Simulation summary

Experiment gives SnS (phase not stated) a band gap of 1.1 eV (indirect, bulk).
Q: What does HISS give for SnS (P63mc)?
A: The calculated energy gap is 0.82 eV.

Task: estimate the GGA-PBEsol result for orthorhombic cesium beryllium chloride CsBeCl3 (Cmc2_1).
Answer: calculated energy gap 5.50 eV

Task: estimate the HSE06 result for orthorhombic strontium scandium arsenide Sr3ScAs3 (Cmce).
Answer: calculated energy gap 1.95 eV

Task: estimate the r²SCAN result for orthorhombic cesium niobium oxide CsNb2O5 (Pnma).
Answer: calculated energy gap 0.00 eV

Task: estimate the DD-RSH-CAM result for hexagonal La2Cl3I3 (P-6).
Answer: calculated energy gap 4.57 eV

Q: What does HSE06 give for orthorhombic francium rhodium oxide Fr2RhO3 (Cmcm)?
A: The calculated energy gap is 2.02 eV.

In experiments on YBiO3 (defective fluorite-type cubic, Fm-3m), the smallest direct gap is 3.6 eV (film, spectroscopic ellipsometry and optical transmission).
Task: estimate the WC result for the rhombohedral yttrium bismuth oxide YBiO3 (0001) surface (R-3) (9.8 Å slab).
Answer: calculated energy gap 2.41 eV

Task: estimate the HISS+SOC result for PdAu2Sn4 (R-3m) (+3% uniaxial strain along [0001], other dimensions held).
Answer: calculated energy gap 0.00 eV

Q: What does HSE06 give for monoclinic Pb4Te3I2 (C2/m)?
A: The calculated energy gap is 1.55 eV.

Task: estimate the HSE06 result for BeZnGe2As4 (P-42c).
Answer: calculated energy gap 0.44 eV

Q: What does HSE06 give for tetragonal Ag-Pt-Pd compound Ag2PtPd (P4/mmm)?
A: The calculated energy gap is 0.00 eV.

Task: estimate the B3PW91 result for Be2CdS2Se (Cmc21).
Answer: calculated energy gap 3.95 eV

Task: estimate the HSE06 result for tetragonal IrMgBa4Li2O6F6 (I4/mmm).
Answer: calculated energy gap 2.30 eV

Experiment gives Cs2LiYBr6 (Fm-3m) a band gap of 5.7 eV.
Task: estimate the HSE06 result for rhombohedral cesium lithium yttrium bromide Cs2LiYBr6 (R-3m).
Answer: calculated energy gap 5.29 eV

Q: What does HSE06 give for a randomly substituted solid solution of Ga0.969B0.031N (F-43m)?
A: The calculated energy gap is 3.10 eV.

Task: estimate the HSE06 result for orthorhombic potassium nickel sulfide K2NiS2 (Immm).
Answer: calculated energy gap 2.59 eV

As measured, CdSb2O6 (P-31m) has a band gap of 3.48 eV (powder, diffuse reflectance).
Q: What does r²SCAN give for trigonal CdSb2O6 (P-31m)?
A: The calculated energy gap is 2.42 eV.

Experimentally, ZnGeAs2 (I-42d) has a band gap of 1.15 eV.
Q: What does HSE06 give for chalcopyrite ZnGeAs2 (I-42d)?
A: The calculated energy gap is 1.02 eV.

Task: estimate the HSE06 result for LuCu2ScO2Se2 (P4mm).
Answer: calculated energy gap 2.29 eV

Task: estimate the HSE06 result for monoclinic C8H4N2O2 (P2_1/c).
Answer: calculated energy gap 3.96 eV

Q: What does HSE06 give for triclinic SrFeSe2O8 (P-1)?
A: The calculated energy gap is 2.71 eV.

Task: estimate the LDA result for the monoclinic calcium sulfide Ca6S5 (010) surface (C2/m) (17.9 Å slab).
Answer: calculated energy gap 0.33 eV

Q: What does HSE06 give for rhombohedral Co-Ni-Cu compound CoNi2Cu (R-3m)?
A: The calculated energy gap is 0.00 eV.

Q: What does HSE06 give for tetragonal europium gadolinium copper oxide EuGdCuO4 (I4mm)?
A: The calculated energy gap is 2.49 eV.

Experiment gives U3O8 (Amm2) a band gap of 1.89 eV (film, UV-vis spectroscopy).
Task: estimate the HSE06 result for U3O8 (Ama2).
Answer: calculated energy gap 2.86 eV

Experimentally, unstrained Sr2NiWO6 (I4/m) has a band gap of 3.17 eV (powder, diffuse reflectance).
Task: estimate the HSEsol result for Sr2NiWO6 (I4/m) (+2% uniaxial strain along [001]).
Answer: calculated energy gap 3.77 eV

Task: estimate the HSE06+D3(BJ) result for HfTi2S3Se3 (P3m1).
Answer: calculated energy gap 0.57 eV

Task: estimate the HSE06 result for Li8(NO3)6(O2) (C2/c).
Answer: calculated energy gap 3.31 eV

Q: What does PBEsol+DMFT give for TaMn4Al3 (P4/mmm)?
A: The calculated energy gap is 0.00 eV.

Q: What does GGA-PBEsol give for In2SnS (Fdd2)?
A: The calculated energy gap is 0.00 eV.

Task: estimate the r²SCAN result for BaGaF5 (P212121).
Answer: calculated energy gap 7.03 eV

Task: estimate the r²SCAN result for tetragonal scandium cobalt tin silicide Sc2Co5SnSi2 (P4/mbm).
Answer: calculated energy gap 0.00 eV